[PET-MAD-S 1.6 (machine-learned potential)] SiO2 [I41/amd]: atomic volume = 8.5 Å³ per atom [measured: SiO2 (P3221): volume = 12.58 Å³/atom (298 K, diffraction)]
[DFT (PBE)] VTaGeC [P6_3mc]: calculated density = 9.97 g/cc, energy relative to competing phases = 11 meV atom⁻¹, cohesive energy per atom = 6.76 eV/atom, density of states at the Fermi energy = 0.45 per eV per atom
[DFT (r2SCAN)] CrB-type scandium monosilicide: heat of formation = -0.89 eV/atom
[revPBE] NaCl-type barium sulphide, +1.5% equibiaxial strain in (111): CBM effective mass = 0.46 m_0
[DFT (r2SCAN)] FeCoBa2O5 [Pma2]: maximum on-site magnetic moment = 3.21 μ_B, Js = 0.00 T, absolute spin polarisation at the Fermi level = 0.0 %, energetic preference for ferromagnetism over the lowest-lying alternative ordering = -119.1 meV per magnetic atom
[r2SCAN+U+rVV10] N2O2CoF4 [Cm]: maximum on-site magnetic moment = 3.06 μ_B, Js = 0.00 T, energetic preference for ferromagnetism over the lowest-lying alternative ordering = -85 meV per magnetic atom
[PET-OMAD-S (machine-learned potential)] rutile stannic oxide, -4.5% equibiaxial strain in (001): atomic volume = 11.5 Å³ per atom [measured: unstrained SnO2 (P42/mnm): volume = 11.92 Å³/atom (diffraction)]
[DFT (r2SCAN)] NaCl-type tin arsenide: calculated density = 6.76 g/cc, density of states at the Fermi energy = 0.31 per eV per atom
[DFT (r2SCAN)] HgTm [Pm-3m]: heat of formation = -0.58 eV/atom
[DFT (PBEsol)] magnesium metasilicate (MgSiO3) [R-3c]: calculated density = 3.194 g/cc, nearest-neighbor distance averaged over all atoms = 1.691 Å, unit-cell parameter a = 4.998 Å, c = 14.48 Å, Si-site bond length averaged over the 3 nearest neighbours = 1.592 Å [measured: MgSiO3 (enstatite, Pbca): density = 3.25 g/cm³ (natural gem material, typical value)]
[DFT (r2SCAN)] GaRbO2 [Pbca]: heat of formation = -2.01 eV/atom
[PBE+D3] rock salt lithium fluoride, at p = 4.5 GPa: calculated energy band gap = 9.55 eV [measured: LiF (rock salt, Fm-3m) at ambient pressure: band gap = 13.7 eV (mostly low-temperature values)]